Calculations on AuCu2Ca6 (space group No. 71) with r2SCAN meta-GGA yield an E above hull of 73 meV per atom, a cohesive energy of 2.84 eV per atom, a DOS at the Fermi level of 0.80 per eV per atom, an unrenormalised electronic heat capacity coefficient of 17.10 mJ/(mol K²), a density of 3.64 g/cm³ and a ΔEf with SOC of -0.207 eV per atom.

With r2SCAN meta-GGA, we obtain for Al8Sr14As3 (space group No. 148) an E above hull of 4 meV per atom, a cohesive energy of 3.07 eV per atom, a DOS at the Fermi level of 0.31 per eV per atom, an unrenormalised electronic heat capacity coefficient of 18.5 mJ/(mol K²) and a density of 3.39 g/cm³.

Calculations on FeTa3Zr2 (space group No. 166) with PBEsol+DMFT yield an electronic specific heat coefficient of 13.698 mJ/(mol K²).

Calculations on Sr4LaTe5 (space group I4/mmm) with r²SCAN+rVV10 yield an E above hull of 19 meV per atom, a cohesive energy of 4.43 eV per atom, a DOS at the Fermi level of 0.21 per eV per atom, an unrenormalised electronic heat capacity coefficient of 5.0 mJ/(mol K²), a density of 5.19 g/cm³ and a ΔEf with SOC of -1.974 eV per atom.

Calculations on Ru2WV (space group No. 123) with r2SCAN meta-GGA yield an E above hull of 88 meV per atom, a cohesive energy of 6.42 eV per atom, a DOS at the Fermi level of 0.58 per eV per atom, an unrenormalised electronic heat capacity coefficient of 5.48 mJ/(mol K²), a density of 12.9 g/cm³ and a ΔEf with SOC of -0.106 eV per atom.

With PBEsol+DMFT, we obtain for La2NiCuSi4 (space group Amm2) an electronic specific heat coefficient of 5.056 mJ/(mol K²).

With PBEsol+DMFT, we obtain for YRh2Sn (space group I4/mmm) an electronic specific heat coefficient of 3.768 mJ/(mol K²).

Calculations on the Cu3Sn-based alloy with site fractions of 6/30 Fe on the Cu sublattice and 2/10 Al on the Sn sublattice with r2SCAN meta-GGA yield a (V_compound − V_elements)/V_elements of -8.31 %, an energy of formation ΔEf of -0.0148 eV/atom and a signed distance to the convex hull of competing phases (negative if stable) of 0.047 eV/atom.

With PBEsol+DMFT, we obtain for Ti2Co3 (space group I4/mmm) (on the lattice of Fe2Co3) an electronic specific heat coefficient of 19.610 mJ/(mol K²).

With r2SCAN meta-GGA, we obtain for CaPuPd2P2 (space group P-3m1) an E above hull of 0.0 meV per atom, a cohesive energy of 4.56 eV per atom, a DOS at the Fermi level of 0.71 per eV per atom, an unrenormalised electronic heat capacity coefficient of 10.08 mJ/(mol K²), a density of 7.94 g/cm³ and a ΔEf with SOC of -1.177 eV per atom.

Experiment gives BN (F-43m) a heat capacity of 16 J/(mol K) (at 300 K). Calculations on cubic boron nitride (BN) with a learned potential, harmonic, at constant volume, without any electrons' part, on a structure that the potential relaxed and DFT didn't yield a lattice specific heat Cv at 298 K (harmonic phonons, ML potential) of 15.2 J/(mol K).

Calculations on Sc4GeSiC (space group No. 63) with r2SCAN meta-GGA yield an E above hull of 26 meV per atom, a cohesive energy of 5.44 eV per atom, a DOS at the Fermi level of 0.08 per eV per atom, an unrenormalised electronic heat capacity coefficient of 1.33 mJ/(mol K²) and a density of 3.68 g/cm³.

Calculations on PtRuHfSc (space group No. 216) with PBEsol+DMFT yield an electronic specific heat coefficient of 6.764 mJ/(mol K²).

Calculations on Y4GaCBi (space group No. 63) with r2SCAN meta-GGA yield an E above hull of 27 meV per atom, a cohesive energy of 4.91 eV per atom, a DOS at the Fermi level of 0.12 per eV per atom, an unrenormalised electronic heat capacity coefficient of 1.96 mJ/(mol K²), a density of 5.99 g/cm³ and a ΔEf with SOC of -0.720 eV per atom.

Calculations on Mo6Nb5Ta (space group No. 71) with r2SCAN meta-GGA yield an E above hull of 1 meV per atom, a cohesive energy of 6.30 eV per atom, a DOS at the Fermi level of 0.56 per eV per atom, an unrenormalised electronic heat capacity coefficient of 16.0 mJ/(mol K²), a density of 10.14 g/cm³ and a ΔEf with SOC of -0.143 eV per atom.

Calculations on Pt2Y5O12 (space group No. 12) with r2SCAN meta-GGA yield an E above hull of 33 meV per atom, a cohesive energy of 6.27 eV per atom, a DOS at the Fermi level of 0.29 per eV per atom, an unrenormalised electronic heat capacity coefficient of 12.9 mJ/(mol K²), a density of 6.77 g/cm³ and a ΔEf with SOC of -2.810 eV per atom.

Calculations on Ti2LiN3 (space group No. 71) with first-order quasi-harmonic phonons in HSE06 (with r²SCAN's k-mesh correction) yield a coefficient of linear thermal expansion αL at room temperature, averaged over directions (HSE06 hybrid functional) of 12.7 ppm/K, a linear expansion coefficient α averaged over 300–1000 K with the HSE06 hybrid functional of 14.6 ppm/K, a mode-averaged Gruneisen parameter ⟨γ⟩ from HSE06 at room temperature of 2.58, a thermal pressure coefficient γV at room temperature calculated with HSE06 of 8.27 MPa/K, a HSE06-calculated bulk modulus in the Reuss approximation at room temperature of 211.4 GPa and a Cp(300 K) from HSE06 of 110.4 J/(mol K).

With r²SCAN+rVV10, we obtain for MgHg2Te3 (space group Cc) a S_vib at 50 K of 78.0 J/(mol K), a S_vib at 100 K of 147.0 J/(mol K), a S_vib at 200 K of 237.0 J/(mol K), a S_vib at 298 K of 294.0 J/(mol K), a S_vib at 600 K of 397.2 J/(mol K) and a S_vib at 1000 K of 472.8 J/(mol K).

With r2SCAN meta-GGA, we obtain for Hg2Rb4O (space group No. 12) an E above hull of 36 meV per atom, a cohesive energy of 1.53 eV per atom, a DOS at the Fermi level of 0.27 per eV per atom, an unrenormalised electronic heat capacity coefficient of 4.41 mJ/(mol K²), a density of 4.66 g/cm³ and a ΔEf with SOC of -0.568 eV per atom.

With PBEsol+DMFT, we obtain for V4Hf2CN5 (space group No. 156) an electronic specific heat coefficient of 24.32 mJ/(mol K²).

With r2SCAN meta-GGA, we obtain for Ga5Y4Si2 (space group No. 10) an E above hull of 76 meV per atom, a cohesive energy of 4.35 eV per atom, a DOS at the Fermi level of 0.47 per eV per atom, an unrenormalised electronic heat capacity coefficient of 12.2 mJ/(mol K²) and a density of 5.46 g/cm³.

With r2SCAN meta-GGA, we obtain for SnIr5Hf2 (space group No. 55) an E above hull of 0.0 meV per atom, a cohesive energy of 7.28 eV per atom, a DOS at the Fermi level of 0.34 per eV per atom, an unrenormalised electronic heat capacity coefficient of 6.40 mJ/(mol K²), a density of 18.54 g/cm³ and a ΔEf with SOC of -0.812 eV per atom.

Calculations on amorphous Ti91Al9 oxide with r²SCAN+rVV10 (remark: a learned potential made the glass) yield a vibrational entropy at room temperature of 1.98 k_B per atom and a zero-point vibrational energy (ZPVE) of 76.1 meV per atom.

Calculations on TaSr2O4 (space group No. 139) with r²SCAN+rVV10, harmonic, at constant volume yield a r2SCAN harmonic phonon heat capacity at 298 K of 146.3 J/(mol K).

With r2SCAN meta-GGA, we obtain for Ti4TaN4 (space group I4/m) an isochoric molar heat capacity at 50 K of 15.3 J/(mol K), an isochoric molar heat capacity at 100 K of 58.5 J/(mol K), an isochoric molar heat capacity at 200 K of 128.7 J/(mol K), an isochoric molar heat capacity at 298 K of 167.4 J/(mol K), an isochoric molar heat capacity at 600 K of 207.0 J/(mol K) and an isochoric molar heat capacity at 1000 K of 217.8 J/(mol K).

Calculations on CoGd7I12 (space group No. 1) with r²SCAN+rVV10 yield an isochoric molar heat capacity at 50 K of 298 J/(mol K), an isochoric molar heat capacity at 100 K of 426 J/(mol K), an isochoric molar heat capacity at 200 K of 478 J/(mol K), an isochoric molar heat capacity at 298 K of 490 J/(mol K), an isochoric molar heat capacity at 600 K of 496 J/(mol K) and an isochoric molar heat capacity at 1000 K of 498 J/(mol K).

Calculations on InLa2Si (space group No. 38) with r2SCAN meta-GGA yield an E above hull of 28 meV per atom, a cohesive energy of 4.44 eV per atom, a DOS at the Fermi level of 0.46 per eV per atom, an unrenormalised electronic heat capacity coefficient of 4.36 mJ/(mol K²) and a density of 5.91 g/cm³.

With PBEsol+DMFT, we obtain for AlV2O6 (space group No. 12) an electronic specific heat coefficient of 36.387 mJ/(mol K²).

Calculations on YMnGa2 (space group Cmcm) with r2SCAN meta-GGA yield an E above hull of 34 meV per atom, a cohesive energy of 3.80 eV per atom, a DOS at the Fermi level of 0.49 per eV per atom, an unrenormalised electronic heat capacity coefficient of 4.64 mJ/(mol K²) and a density of 6.27 g/cm³.

Calculations on SnIn4LaS8 (space group No. 160) with r²SCAN+rVV10 yield an E above hull of 135 meV per atom, a cohesive energy of 3.98 eV per atom, a DOS at the Fermi level of 0.17 per eV per atom, an unrenormalised electronic heat capacity coefficient of 5.5 mJ/(mol K²), a density of 4.44 g/cm³ and a ΔEf with SOC of -0.912 eV per atom.

With r2SCAN meta-GGA, we obtain for AlMnNi2 (space group No. 139) an E above hull of 0.0 meV per atom, a cohesive energy of 4.54 eV per atom, a DOS at the Fermi level of 0.42 per eV per atom, an unrenormalised electronic heat capacity coefficient of 3.92 mJ/(mol K²) and a density of 6.90 g/cm³.

With DFT (PBEsol), we obtain for MoZrN2 (space group No. 187) a S at 298.15 K of 76.44 J/(mol K).